Simulation summary

enargite Cu3AsS4 / r2SCAN+rVV10 / conduction-band effective mass 0.22 m_e
MoSi2C3 (space group P3m1, trigonal) / r2SCAN / average volume per atom 11.2 Å³/atom
LiTl4F5 (space group I4/m, tetragonal) / HSE06 / calculated energy band gap 3.26 eV
KAuF6 (space group R-3, rhombohedral), element: K / PBEsol, harmonic / DFT-PBEsol per-axis ⟨u²⟩^(1/2) of K at T = 298 K 0.200 angstrom
CsO (space group Immm, orthorhombic) / PET-MAD-S 1.6 (machine-learned potential) / average volume per atom 26.2 Å³/atom [experimental value: volume = 26.11 Å³/atom (diffraction)]
Cu (space group Fm-3m) / r2SCAN / average volume per atom 11.4 Å³/atom [experimental value: volume = 11.79 Å³/atom (293 K, diffraction)]
(110) YCu surface (space group Pm-3m, cubic), slab thickness = 12.1 Å / LDA / D(E) averaged from about 0.2 eV below to about 0.2 eV above EF 0.741 states/eV per atom
LuInF6 (space group R-3, rhombohedral) / r2SCAN / E_form -3.56 eV per atom
Li5AgAs2 (space group R-3m, rhombohedral) / a calculation of effective masses (r2SCAN on HSE06's structure, without spin-orbit coupling) / ⟨mh*⟩ 0.62 m_e / electron effective mass for density of states calculations 1.25 m_e / minimum directional electron effective mass 0.37 m_e / electron effective mass in the heaviest direction 0.38 m_e / interband spacing to the next-higher band at the electron band edge 2.53 eV / hole DOS mass 1.78 m_e
NbMo (space group Pm-3m) / PBEsol / E_form -0.13 eV per atom
ZrVWC2 (space group R3m, rhombohedral) / PBEsol / average volume per atom 12.0 Å³/atom
TaRhSb (space group Pnma) / r2SCAN / density ρ 12.85 g cm⁻³ / crystal binding energy relative to isolated atoms 5.53 eV per atom / total DOS at the Fermi energy 0.30 per eV per atom
BaZnF4 (space group Cmc21) / r2SCAN / average volume per atom 14.8 Å³/atom [experimental value: volume = 14.83 Å³/atom (150 K, diffraction)]
Zn2P2Se6 (space group R-3) / r2SCAN+rVV10, averaged at 300 K / ⟨mh*⟩ 0.69 m_e
NaZn2AlSe4 (space group R-3m) / r2SCAN+rVV10 / density ρ 4.77 g cm⁻³ / energy relative to the most stable decomposition products 39 meV atom⁻¹ / crystal binding energy relative to isolated atoms 3.36 eV per atom
BN (space group F-43m, cubic), +1.5% isotropic strain within the (001) plane / PBEsol / calculated Eg^dir 8.511 eV [experimental value: BN (hexagonal (layered), P63/mmc): smallest direct gap = 6.42 eV (film, 300 K, photocurrent excitation spectroscopy)]
KTi2Ni3Sb3 (space group P3m1, trigonal) / r2SCAN / average volume per atom 20.9 Å³/atom
FeSe (space group P4/nmm, tetragonal), 2D form, 3 layers thick / rev-vdW-DF2 (remark: doubtful) / energy of cleavage 0.39 J m-2
SrCoGeO4 (space group Cc, monoclinic), double counting: following, kelvin: 600 / PBEsol+DMFT at 600 K / spectral weight on magnetic ions normalised to the total at the poorer edge of the DMFT energy gap, assigned 0 if there is no gap or a broad band sets it 0.0 % / DMFT average long-lived local moment per Co atom 2.9 Bohr magnetons
LiGaO2 (space group I41/amd, tetragonal) / PBEsol / calculated Eg^dir 3.744 eV [experimental value: LiGaO2 (Pna21): band gap = 5.6 eV (powder, optical band gap)]
(110) ordered Ti0.5Zr0.5N surface (space group P4/mmm, tetragonal), slab thickness = 4.4 Å / PBEsol / surface energy 1.52 J m-2
(10-10) ordered Ge0.75Si0.25 surface (space group P63mc, hexagonal), H-terminated 10.4 Å slab / PW91 / valence band maximum below the vacuum level 4.50 eV
Ra2Ca(O2)3 (space group C2/c) / r2SCAN+rVV10 / net magnetization 0.00 μB/atom
Hf3BPb (space group Pm-3m, cubic) / PBEsol / softest optical mode frequency at q = 0 (negative if unstable) 97.13 cm⁻¹
Na4LiAu3O4 (space group Pmn21, orthorhombic) / r2SCANh / net magnetization 0.00 μB/atom
Nd2Ti3O9 (space group C2/m) / PBEsol / electronic contribution to the dielectric constant 6.09 / lowest Γ-point optical vibrational wavenumber 55 cm⁻¹ / highest phonon frequency at Γ with the non-analytical term correction 1012 cm⁻¹ / mean polar phonon frequency 155 cm⁻¹
KO3Br (space group R3m), +1.2% biaxial strain in the (0001) plane / PBEsol / conduction-band effective mass 0.66 m_e
ordered KTa0.5Nb0.5O3 (space group Fm-3m, cubic) / PBEsol / average ε∞ 5.986 / mean long-wavelength refractive index 2.447 / birefringence n∥ − n⊥ relative to the optic axis 0.000 [experimental value: KTa0.5Nb0.5O3 (alloy): refractive index = 2.275 (film, at 488 nm)]
In2GaP3 (space group Imm2, orthorhombic) / HSE06@PBE / calculated Eg^dir 1.641 eV
strontiofluorite (SrF2) / PBEsol / conduction-band effective mass 0.51 m_e
AlAs, -0.75% isotropic strain within the (110) plane / HSE03 / calculated energy band gap 1.86 eV [experimental value: unstrained AlAs (F-43m): band gap = 2.16 eV (298 K)]
BaHF (space group P42/mmc, tetragonal) / r2SCAN / net magnetization 0.00 μB/atom